Computed values

HSE06 hybrid DFT run on EuFeTeO6 (P-31c) finished: calculated minimum direct energy gap = 2.46 eV
r2SCAN meta-GGA run on La4In2C (I4_1/amd) finished: density of states at the Fermi energy = 0.73 per eV per atom
r2SCAN meta-GGA run on La4Ga3 (R-3m) finished: optical absorption per unit volume of a small spherical particle in water between 400 and 700 nm = 16 μm²/μm³, optical absorption per unit volume of a small spherical particle in water between 700 and 1350 nm = 4.7 μm²/μm³
r2SCAN meta-GGA run on TmFe4Si2 (Pnnm) finished: n(Tm 5d) per atom summed over filled states = 2.5, occupied Tm 5d band centre relative to E_F = -2.84 eV, n(Fe 3d) per atom summed over filled states = 6.8, occupied Fe 3d band centre relative to E_F = -2.47 eV, n(Si 3p) per atom summed over filled states = 3.2, occupied Si 3p band centre relative to E_F = -3.66 eV
DFT-LDA run on indium vanadate (Cmcm) finished: V/N = 13.1 Å^3/atom; vs expt.: volume 13.53 Å³/atom (diffraction)
r2SCAN meta-GGA run on K2BiNpO6 (Fm-3m) finished: valence-band separation E_v1 − E_v2 = 0.78 eV
r2SCAN with HSE06's shift run on glassy As28Ge38Se34 (remark: a learned potential made the glass) finished: refractive index at a wavelength of 1550 nm = 3.793
r2SCAN+U run on SrMn(PO4)2 (P-1) finished: μ_0M = 0.23 T
r2SCAN+rVV10 run on cubic perovskite barium hafnium sulfide finished: valence-band separation E_v1 − E_v2 = 0.00 eV
r2SCAN meta-GGA run on La2Mn3CuGe4 (P-4m2) (remark: the magnetic order is undecided) finished: largest site-resolved magnetic moment = 3.74 μ_B, μ_0M = 0.00 T, magnitude of the spin polarisation P at the Fermi energy = 0.00 %, lowest energy among non-FM spin configurations, referenced to FM = -34 meV per magnetic atom
r2SCAN+D3(BJ) run on C7H5P (Pc), at 1 GPa finished: calculated electronic band gap = 2.69 eV
r2SCAN meta-GGA run on YAgSn (P6_3mc) finished: average interband ε₂ between 800 and 2500 nm = 12
r2SCAN meta-GGA run on zinc germanium arsenide (R3m) finished: N_3d(E_F) of Zn in states/(eV·Zn atom) = 0.013, N_4s(E_F) of Ge in states/(eV·Ge atom) = 0.050, N_4p(E_F) of Ge in states/(eV·Ge atom) = 0.052, N_4s(E_F) of As in states/(eV·As atom) = 0.013, N_4p(E_F) of As in states/(eV·As atom) = 0.16
r2SCAN+rVV10 run on α-Bi2SeO5 (Aem2) finished: calculated electronic band gap = 3.32 eV
r2SCAN+rVV10 run on PtGeSe4 (C2/m) finished: modulus of rigidity = 28.7 GPa, modulus of elasticity = 70.9 GPa, Poisson's ratio ν = 0.23, theoretical density = 7.26 g/cc, incompressibility K = 33.6 GPa, A^U = 3.8
HSE06+BSE run on zirconium dioxide (P4_2/nmc) finished: binding energy of the lowest Q = 0 exciton = 0.450 eV, lowest dipole-allowed exciton energy = 5.365 eV